{"compound": "tetragonal VAlN2 (vanadium aluminum nitride)", "space_group": "P-4m2, #115", "method": "DFT-r2SCAN", "remark": "doubtful: it includes the strain energy of another functional's geometry", "heat of formation [eV atom⁻¹]": -1.18}
{"compound": "orthorhombic Ba2TiSnO6 (barium titanium tin oxide)", "space_group": "Amm2, #38", "system": "uniaxial [100] strain of +2.4%, laterally clamped", "method": "DFT-PBEsol", "static relative permittivity": 32.9}
{"compound": "zincblende boron phosphide", "space_group": "F-43m, #216", "method": "DFT-PBE", "lattice parameter a [Å]": 4.547, "theoretical density [g cm⁻³]": 2.953, "mean nearest-neighbour distance [Å]": 1.969, "mean bond length at the B site for 4-fold coordination [Å]": 1.969, "measured": "a = 4.538 Å (zincblende, 298 K), density 2.97 g/cm³ (cubic)"}
{"compound": "rhombohedral potassium lanthanum sulfide", "space_group": "R-3m, #166", "method": "HSE06@PBE", "computed bandgap [eV]": 3.54, "measured": "KLaS2 (R-3m): band gap 3.82 eV (doped, band edge in photoluminescence excitation)"}
{"compound": "tetragonal LaAuSb2 (lanthanum gold antimonide)", "space_group": "P4/nmm, #129", "method": "PBEsol with the coupling to phonons", "Sommerfeld constant γ [mJ/(mol K²)]": 6.66}
{"compound": "hexagonal zinc selenide", "system": "(10-10) surface plane, thickness t = 10.4 Å", "method": "HSE06@PBE", "conduction band minimum below the vacuum level [eV]": 3.58, "measured": "ZnSe (cubic, F-43m): surface electron affinity 4.09 eV"}
{"compound": "tetragonal Rb2PdUO5 (rubidium palladium uranium oxide)", "space_group": "P4/mmm, #123", "method": "DFT-HSE06", "computed bandgap [eV]": 2.41}
{"compound": "cubic vanadium monoxide", "space_group": "Pm-3m, #221", "method": "DFT (LDA)", "electronic DOS in a window of about ±0.2 eV centered on the Fermi energy [states/eV per atom]": 0.579}
{"compound": "cubic strontium fluoride", "space_group": "Fm-3m, #225", "system": "(001) biaxial strain, ε∥ = -3.6%, ε⊥ = 0", "method": "DFT-PBEsol", "strain energy [meV per atom]": 26.61, "average in-plane normal stress (+ tensile, − compressive) [GPa]": -7.381}
{"compound": "ZnMnF6", "space_group": "R-3", "method": "DFT-PBE", "maximum on-site magnetic moment [μ_B]": 2.38, "μ_0M_s [T]": 0.34, "energy by which FM order is favored over the best competing order [meV per magnetic atom]": 1, "measured": "saturation moment per atom 0.359 μB (LiSbF6 type, 4.2 K, magnetization vs 1/H)"}
{"compound": "ZnTe (P doping 10^19.87/cm³, S doping 10^19.5/cm³, growth temp. 1000°C, anion share 0.32)", "method": "r²SCAN", "log10 of the hole concentration in cm⁻³": 19.87, "log10 of the number of compensating elementary charges per cm³": 14.9, "solid solubility as log10(atoms/cm³)": 20.34, "chemical-potential supersaturation [eV]": -0.272}
{"compound": "cubic Li12SnSb3 (lithium tin antimonide)", "space_group": "Pm-3m, #221", "method": "DFT-r2SCAN", "r2SCAN resistivity of a square wire of width 8 nm at 300 K [μΩ cm]": 80.0}
{"compound": "Mg0.5Zn0.5SiO3 orthopyroxene", "method": "DFT-r2SCAN", "heat of formation [eV atom⁻¹]": -2.77}
{"compound": "orthorhombic LiV2Cl6 (lithium vanadium chloride)", "space_group": "Pnnm, #58", "method": "DFT-r2SCAN", "total magnetic moment per atom [μ_B/atom]": 0.56}
{"compound": "CdTe with As impurities at 10^16.75 cm⁻³, grown at 1000 °C under conditions corresponding to 0.2 on a scale from anion-poor (0) to anion-rich (1)", "method": "r²SCAN", "log10 of the hole concentration in cm⁻³": 17.68, "acceptor ionisation energy [eV]": 0.0518, "solid solubility as log10(atoms/cm³)": 20.09, "chemical-potential supersaturation [eV]": -1.34}
{"compound": "tetragonal AsBaFMn", "space_group": "P4/nmm, #129", "method": "DFT-r2SCAN", "energy separation between the highest and second-highest valence bands at the VBM k-point [eV]": 0.00, "minimum energy separation to the next conduction band for states near the CBM [eV]": 0.00, "minimum VB1–VB2 splitting over states near the VBM [eV]": 0.00}
{"compound": "tetragonal TlGaAs2 (thallium gallium arsenide)", "space_group": "I-42d, #122", "method": "r²SCAN+rVV10", "theoretical density [g cm⁻³]": 6.77, "decomposition energy ΔEd (compound minus competing phases) [meV per atom]": 57, "energy of cohesion [eV atom⁻¹]": 3.04, "density of states at the Fermi level [per eV per atom]": 0.00}
{"compound": "rhombohedral GdTi3Ni3Sn4 intermetallic", "space_group": "R3m, #160", "method": "DFT-r2SCAN", "theoretical density [g cm⁻³]": 7.32, "decomposition energy ΔEd (compound minus competing phases) [meV per atom]": 77, "energy of cohesion [eV atom⁻¹]": 4.64, "density of states at the Fermi level [per eV per atom]": 0.31}
{"compound": "cubic O12Si3Sr3Y2", "space_group": "Ia-3d, #230", "method": "DFT-r2SCAN", "total magnetic moment per atom [μ_B/atom]": 0.00}
{"compound": "Li–O defect in Ga18In18N36 (thickness 400 nm, doping 3e17 cm⁻³)", "method": "HSE06 with charge correction, band edges from PBE+U corrected to HSE06", "defect level position above Ev [eV]": 0.7149}
{"compound": "rhombohedral Ta3W3Al2 intermetallic", "space_group": "R32, #155", "method": "DFT-PBE", "heat of formation [eV atom⁻¹]": -0.11}
{"compound": "monoclinic F4IO2Ta", "space_group": "C2, #5", "method": "r²SCAN+D4", "mean atomic volume [Å³ per atom]": 16.1}
{"compound": "orthorhombic Cl2O3Sb2Zn", "space_group": "Pnma, #62", "method": "r²SCAN, of the electrons alone, at long wavelengths", "n": 1.997, "birefringence Δn": 0.055}
{"compound": "Co3F14", "space_group": "P-3", "method": "DFT-r2SCAN", "maximum on-site magnetic moment [μ_B]": 3.12, "μ_0M_s [T]": 0.35, "energy by which FM order is favored over the best competing order [meV per magnetic atom]": -10}
{"compound": "LaNiO2", "space_group": "C2/m", "method": "r²SCAN+U", "heat of formation [eV atom⁻¹]": -2.40}
{"compound": "tetragonal spinel iron chromite", "method": "r²SCAN+U", "maximum on-site magnetic moment [μ_B]": 3.32, "μ_0M_s [T]": 0.31, "energy by which FM order is favored over the best competing order [meV per magnetic atom]": -37.8, "measured": "FeCr2O4 (spinel, Fd-3m): saturation moment per atom 0.11 μB"}
{"compound": "monoclinic iodine dioxide", "space_group": "C2, #5", "method": "r²SCAN+rVV10", "mean atomic volume [Å³ per atom]": 18.8, "measured": "IO2 (P21/c): volume 16.22 Å³/atom (298 K, diffraction)"}
{"compound": "hexagonal LaAlSi (lanthanum aluminum silicide)", "space_group": "P-6m2, #187", "system": "at the lattice parameters of SrAlSi", "method": "DFT-r2SCAN", "mean carrier speed at the Fermi energy [10⁵ m/s]": 4.412, "direction-averaged Drude plasma frequency [eV]": 2.828, "ωp (basal plane) [eV]": 2.946, "intraband plasma energy for polarisation parallel to the c axis [eV]": 2.575, "direction-averaged ρλ [10⁻¹⁶ Ω m²]": 35.17, "ρλ figure of merit for basal-plane transport [10⁻¹⁶ Ω m²]": 33.10, "measured": "unstrained LaAlSi (I41md): plasma energy 1.49 eV (single crystal, 295 K, infrared reflectivity)"}
{"compound": "calcite-type aluminum orthoborate", "space_group": "R-3c, #167", "method": "r²SCAN+rVV10", "theoretical density [g cm⁻³]": 3.62, "decomposition energy ΔEd (compound minus competing phases) [meV per atom]": -21, "energy of cohesion [eV atom⁻¹]": 6.73}
{"compound": "Rh5Ir3AuBe", "space_group": "P4mm", "method": "DFT-r2SCAN", "theoretical density [g cm⁻³]": 15.84, "decomposition energy ΔEd (compound minus competing phases) [meV per atom]": 54, "energy of cohesion [eV atom⁻¹]": 5.65, "density of states at the Fermi level [per eV per atom]": 0.91}
{"compound": "tetragonal MnAu2 intermetallic", "space_group": "I4/mmm, #139", "method": "DFT-r2SCAN", "B0 [GPa]": 130}
{"compound": "orthorhombic yttrium chromite", "system": "double counting: following, kelvin: 600", "method": "PBEsol+DMFT at 600 K, paramagnetic", "gap in the paramagnetic DMFT spectral function [eV]": 2.6, "largest long-lived local moment along one axis in paramagnetic DMFT [μ_B]": 2.9, "maximum DMFT instantaneous local moment √⟨m_z²⟩ [μ_B]": 3.05}